First-principles data

Task: estimate the r2SCAN+U+rVV10 result for CsKFe2Br8 (space group P-1, triclinic).
Answer: largest spin moment within a sphere 3.89 μB

Task: estimate the r2SCAN+U shifted to the HSE06 gap result for Ba2NpMoO6 (space group I4/m, tetragonal).
Answer: computed onset above band gap 0.16 eV, onset of direct absorption at 10 per μm 2.06 eV and efficiency of an ideal solar cell 0.5 μm thick by direct absorption 25.1 %

Task: estimate the r2SCAN meta-GGA result for MgMnHfS4 (space group Imma, orthorhombic).
Answer: elastic constant (C11) 103 GPa, elastic constant (C12) 38.5 GPa, elastic constant (C13) 61.7 GPa, elastic constant (C22) 137 GPa, elastic constant (C23) 58.4 GPa and elastic constant (C33) 89.2 GPa

Q: What does HSE06 hybrid DFT give for magnesium heptaboride (space group Imma, orthorhombic)?
A: The computed band gap is 2.17 eV.
When MgB7 (Imma) is measured, the band gap is 1.9 eV (single crystal, UV-vis spectroscopy).

Task: estimate the r2SCAN meta-GGA result for MgRhAuZn (space group F-43m).
Answer: reflectance (450 nm) 40 %, reflectance (550 nm) 49 %, reflectance (633 nm) 59 % and reflectance (650 nm) 60 %

Task: estimate the r2SCAN with HSE06 band edges result for a-ZrO2 covered by largely disordered AlLu, interfacial oxygen 4.5 nm⁻² (remark: a learned potential made the glass; doubtful).
Answer: hole barrier 4.441 eV

Task: estimate the r2SCAN meta-GGA result for Mg3NbO5 (space group P1, triclinic).
Answer: density 4.44 g/cm³, energy above competing phases 49 meV/atom and cohesive energy 5.76 eV/atom

Q: What does r2SCAN meta-GGA give for FeNi9Sb2 (space group P4/mmm, tetragonal)?
A: The volume is 12.0 Å³/atom.